First-principles data

| compound | symmetry | system | functional | calculated min. direct gap [eV] | experimental value |
|---|---|---|---|---|---|
| wurtzite boron arsenide | No. 186 | - | GW (G0W0 from PBE) | 2.949 | BAs (zinc blende, F-43m): smallest direct gap = 4.12 eV (300 K, spectroscopic ellipsometry) |
| tin silicide SnSi5 | No. 119 | biaxially strained by +1.5% in the (001) plane | GW (G0W0 from PBE) | 0.753 | - |
| NaSbF6 | Fm-3m | - | GW (G0W0 from PBE) | 9.955 | - |
| ordered CdS0.5Se0.5 | No. 115 | biaxially strained by -0.8% in the (001) plane | DFT (PBEsol) | 0.638 | - |
| Al2AsSb | P-4m2 | -0.75% biaxial strain in the (001) plane | GW (G0W0 from PBE) | 1.338 | - |
| sodium niobium sulfide NaNbS2 | No. 194 | using the NaNbSe2 cell parameters | DFT (PBEsol) | 1.003 | - |
| double perovskite cesium silver indium bromide | - | using the Cs2AgBiBr6 cell parameters | DFT (r2SCAN) | 0.875 | unstrained Cs2AgInBr6 (Fm-3m): optical gap = 2.36 eV (powder, diffuse reflectance) |
| ordered Mg0.5Hg0.5S | No. 115 | +2% biaxial strain in (001), no Poisson relaxation | DFT (PBEsol) | 0.961 | - |
| ordered InP0.5As0.5 | No. 115 | - | HSE06@PBE | 0.767 | - |
| tetragonal germanium dioxide | - | (101) face, thickness t = 12.1 Å | r²SCAN+D3(BJ)-ATM | 2.455 | bulk GeO2 (rutile, P42/mnm): band gap = 4.68 eV |
| alpha-germanium telluride | No. 160 | - | HSE03 | 1.100 | - |
| ordered Cd0.5Zn0.5S0.5Se0.5 | No. 156 | - | HSEsol | 2.195 | Cd0.5Zn0.5S0.5Se0.5 (wurtzite, P63mc): band gap = 2.43 eV (film, 300 K, optical transmission) |